mcconnellite (CuCrO2): calculated and measured properties

Highest zone-center phonon (calculated without LO-TO splitting). Calculations give 707 cm⁻¹ with SCAN, 682 cm⁻¹ with vdW-DF-cx, 634 cm⁻¹ with revPBE, 714 cm⁻¹ with HSE06, 649 cm⁻¹ with GGA-PBE, 682 cm⁻¹ with AM05, 717 cm⁻¹ with PBE0, 732 cm⁻¹ with LDA, 661 cm⁻¹ with PBE+U, 688 cm⁻¹ with GGA-PBEsol, 700 cm⁻¹ with r²SCAN, 708 cm⁻¹ with r2SCAN+D3, 720 cm⁻¹ with r2SCANh and 694 cm⁻¹ with B3LYP. Experiment gives 703 cm⁻¹ (3-layer polytype, powder, Raman) and 702.7 cm⁻¹ (3-layer polytype, powder, Raman).

Heat capacity at 300 K. Calculations give 74.4 J/(K mol CuCrO2) with a learned potential, quasi-harmonic to first order, at constant pressure, on a structure that the potential relaxed and DFT didn't, 76 J/(K mol CuCrO2) with PET-OMat, quasi-harmonic to first order, at constant pressure (on a structure that the potential relaxed and DFT didn't), by a learned potential and 74.8 J/(K mol CuCrO2) with r2SCAN+U, quasi-harmonic to first order, at constant pressure, with the electrons' part, if any. Experiment gives 76.52 J/(mol K) (heat capacity, powder, 298.15 K, DSC and drop calorimetry).

Direct gap. Calculations give 1.00 eV with LDA, 4.28 eV with PBE0, 1.45 eV with GGA-PBEsol, 2.26 eV with r2SCAN+U, 1.74 eV with vdW-DF2, 2.20 eV with PBE+U, 2.21 eV with SCAN, 1.60 eV with RPBE, 1.57 eV with rev-vdW-DF2, 2.19 eV with r²SCAN, 4.62 eV with r2SCAN0, 2.07 eV with MS2, 3.51 eV with HSE06 and 1.57 eV with GGA-PBE. Experiment gives 3.24 eV (smallest direct gap, powder, 295 K, diffuse reflectance).

C33. Calculations give 498 GPa with r²SCAN, 388 GPa with vdW-DF2, 477 GPa with vdW-DF3-opt2, 512 GPa with r2SCAN+D3, 513 GPa with r2SCAN+rVV10, 594 GPa with LDA, 444 GPa with rVV10, 486 GPa with PBE0, 483 GPa with HSE06, 495 GPa with r2SCAN+U, 508 GPa with GGA-PBEsol, 498 GPa with AM05, 442 GPa with GGA-PBE and 508 GPa with SCAN. Measurements give 470 GPa (experimental value quoted from Aktas et al.).